First-principles data

LaCuGa2Al (I-4m2)
functional: DFT (r2SCAN)
mean atoms-in-molecules (AIM) charge on La: 1.44 e
mean atoms-in-molecules (AIM) charge on Cu: -0.44 e
mean atoms-in-molecules (AIM) charge on Ga: -1.13 e
mean atoms-in-molecules (AIM) charge on Al: 1.26 e

Ga1 S8 Zr5 (C2/m, No. 12)
functional: DFT (r2SCAN)
remark: metallic, and in good metals electrons carry most of the heat
ratio of bulk modulus to shear modulus: 1.86
longitudinal sound velocity vL: 4.67 km/s
transverse elastic wave velocity vt: 2.61 km/s
average sound velocity: 2.91 km/s
θ_Debye: 309 K
κ_min: 0.70 W/m·K

cubic perovskite KZnF3
functional: r²SCAN shifted to the HSE06 gap
long-wavelength index of refraction: 1.48
high-frequency dielectric constant: 2.19
optical constant n at 589 nm: 1.49
Abbe number: 92
energy at which direct absorption first reaches 1 per micrometre: 8.07 eV
theoretical E_onset − Eg: 1.71 eV
experimental value: refractive index = 1.53 (at 589 nm), electronic permittivity = 2.17 (single crystal, infrared reflectivity at room temperature)

C11H18BNO5 (P21)
functional: r²SCAN+rVV10
electron density-of-states effective mass: 3.0 mₑ
CB effective density of states at room temperature: 1.3e+20 cm⁻³
spacing of the two lowest CBs: 0.57 eV
effective mass (holes): 7.1 mₑ
effective hole mass for density of states calculations: 12 mₑ
valence band effective density of states Nv at room temperature: 1.1e+21 cm⁻³

Ca1 Fe1 O1 S1 (P21, No. 4), ε_biax = +2.4% in the (100) plane
functional: r²SCAN+rVV10
magnetization M: 0.00 μB/atom

Ni1 Pa1 Pb2 S5 (Cmc21, No. 36)
functional: DFT (r2SCAN)
ΔE to next VB (same spin): 0.01 eV

B4 Ta2 Ti1 (Immm, No. 71)
functional: DFT (r2SCAN)
maximum ρλ over the transport axes: 19.3 ×10⁻¹⁶ Ω m²

Ni(ClO3)2 (P21)
functional: r²SCAN+U
volume per atom: 13.7 Å³/atom

Ru1 Sn2 (I4/mcm, No. 140)
functional: DFT (r2SCAN)
magnetization M: 0.00 μB/atom

Bi1 La3 O7 (Cmcm, No. 63), T = 300 K
functional: DFT (r2SCAN)
median mean free path (MFP) of heat-conducting phonons: 43 nm
v_median of heat-carrying phonons: 2.8 km/s
κ-weighted median phonon relaxation time: 10 ps

Fe2 Pd1 Sc6 (Immm, No. 71)
functional: DFT (r2SCAN)
3d orbital population per Sc atom (occupied states): 1.9
scandium 3d band centre (filled states only, Fermi level at zero): -1.38 eV
3d orbital population per Fe atom (occupied states): 6.9
iron 3d band centre (filled states only, Fermi level at zero): -2.20 eV
4d orbital population per Pd atom (occupied states): 9.3
palladium 4d band centre (filled states only, Fermi level at zero): -3.57 eV

Br8 Cu3 Pd1 (C2/m, No. 12)
functional: r²SCAN+U+rVV10
Weiss temperature: -100 K

Ag1 Al1 Ni2 O6 (C2/m, No. 12), (001)-oriented surface, spin-paired calculation
functional: DFT (r2SCAN)
remark: may be polar
γ_surf: 0.99 J/m²

Al1 Bi1 Ca2 O6 (R3, No. 146)
functional: DFT (r2SCAN)
crystal density: 5.362 g cm⁻³
average nearest-neighbor distance: 2.028 Å
lattice parameter a: 5.389 Å
length of lattice vector c: 15.23 Å
first-shell ⟨d⟩ at the Ca site: 2.334 Å

melt-quenched amorphous SiN:H (38 at.% Si, 27 at.% N and 35 at.% H, ρ = 2.098 g/cm³)
functional: r²SCAN+rVV10
remark: a learned potential made the glass; this method failed its lab check; its conductivities tend to be low
thermal conductivity at room temperature from Allen-Feldman theory: 0.645 W/m·K
thermal diffusivity α at room temperature: 0.361 mm²/s

P5 Te1 Y6 (C2/m, No. 12)
functional: DFT (r2SCAN)
bare Drude plasma energy: 3.26 eV
lowest plasmon excitation energy: 1.01 eV
width of the transparent window on the high-energy side of the plasmon: 0.55 eV
solar energy absorption of an opaque layer: 65 %
light transmittance τv of a 10 nm layer: 42 %
energy width ΔE of the hyperbolic window: 0.00 eV